Computed values

1. MnP-type nickel monogermanide, under biaxial strain of -2% in the (001) plane: HSE06 volume 13 Å3/atom; vs experiment: unstrained NiGe (Pnma): volume 13.40 Å³/atom (diffraction)
2. NiV$_2$S$_6$ (C2/m): r²SCAN+rVV10 volume 17 Å3/atom
3. LaYCo$_2$Ge$_2$C (Cm): r2SCAN volume 17 Å3/atom
4. La$_2$NiPtCu$_4$ (Pc), 2/2 SL: PET-OMat-S (machine-learned potential) volume 19 Å3/atom
5. SrZn$_5$Se$_6$ (C2/m): PBEsol volume 21 Å3/atom
6. CsW(O2)F5 (C2): r²SCAN+rVV10 volume 17 Å3/atom
7. K$_2$In$_2$S$_3$Te (C2), under biaxial strain of +1% in the (010) plane: HSE06 volume 33 Å3/atom
8. Ti$_3$Pt$_4$ (I4/mmm): PET-OMat-S (machine-learned potential) volume 16 Å3/atom
9. C$_8$H$_6$CrSe$_4$ (P-1): r²SCAN+rVV10 volume 16 Å3/atom
10. Cd$_2$Hg$_2$SeS$_2$Te (Pm), uniaxially strained by +1% along [010]: SevenNet-l3i5 (machine-learned potential) volume 30 Å3/atom
11. Fe$_4$CoPd$_2$Ni (I4/mmm), under biaxial strain of -1.2% in the (001) plane: LDA volume 11 Å3/atom
12. Mg2ZnO3 (I4/mmm), +1% biaxial strain in the (100) plane: PBEsol volume 10 Å3/atom